Computed values

C15H15N3O2 (No. 2) by vdW-DF-C09 -> computed bandgap 1.4 eV
intermetallic Pd2AlSn (No. 14), [001] axis strained uniaxially by -0.8% by r2SCAN+D3(BJ)-ATM -> computed bandgap 0.0 eV
zirconium tin platinum selenide Zr2SnPtSe8 (No. 156), under biaxial strain of +3% in the (0001) plane, other dimensions fixed by HSE06+D3(BJ) -> computed bandgap 0.3 eV
GeTeTi (No. 129) by r2SCAN+rVV10 -> computed bandgap 0.0 eV
indium protactinium fluoride In3PaF8 (No. 221) by HSE06 -> computed bandgap 2.9 eV
ordered Hg0.4Zn0.6S0.4Te0.6 (No. 160), applied [1-100]–[11-20] shear of +1.5% by SG4 -> computed bandgap 0.0 eV
zinc scandium aluminum oxide Zn2ScAl3O8 (No. 166), in the Zn2ScGa3O8 lattice by PBEsol+U -> computed bandgap 3.7 eV
intermetallic Mg3InGa4 (No. 51) by r2SCAN -> computed bandgap 0.0 eV
iridium iodide IrI3 (No. 148) by HSE06 -> computed bandgap 2.3 eV [measured: IrI3 (C2/m): band gap 1.49 eV (powder, 295 K, diffuse reflectance)]
ZrGeO3 (R-3) by HSE06+D3 -> computed bandgap 2.9 eV
AuLaSTe (No. 57) by HSE06 -> computed bandgap 1.2 eV
LiNbO3-type O3TiZn, [0001] axis strained uniaxially by +2.4% by HSE06 -> computed bandgap 4.6 eV [measured: unstrained O3TiZn (R-3): band gap 3.1 eV]
ordered Sn0.5Ge0.5Se2 (No. 91) by r2SCAN -> computed bandgap 0.2 eV
intermetallic VCrW6 (No. 47), superlattice period 1 + 1 by AM05 -> computed bandgap 0.0 eV
intermetallic ZrCuIn (No. 216) by HSE06 -> computed bandgap 0.0 eV
Ta4InSnC2 (P-6m2) by HSEsol -> computed bandgap 0.0 eV
β-B2HfO5 by HSE06 -> computed bandgap 6.3 eV
scandium hafnium niobium carbide ScHf2NbC4 (No. 10) by HSE06 -> computed bandgap 0.0 eV
intermetallic Y3PdZn2 (No. 123), (110) surface plane, 7.5 Å slab by HSE06 -> computed bandgap 0.0 eV
lithium iridium silicide Li2IrSi3 (No. 194), (10-10) surface plane, 12.9 Å slab by HSE06 -> computed bandgap 0.0 eV [measured: bulk Li2IrSi3 (phase not stated): band gap 0 eV (a metal, no gap)]
silver cadmium tin selenide Ag2CdSnSe4 (No. 121) by HSE06 -> computed bandgap 0.7 eV
hafnium aluminum gallium nitride Hf6AlGaN (No. 156), in the Hf6InGaN lattice by HSE06 -> computed bandgap 0.0 eV
As2B9KP8 (No. 21) by HSE06 -> computed bandgap 1.2 eV
sodium copper iodide Na4CuI5 (No. 71) by GW (G0W0 from r2SCAN) -> computed bandgap 3.2 eV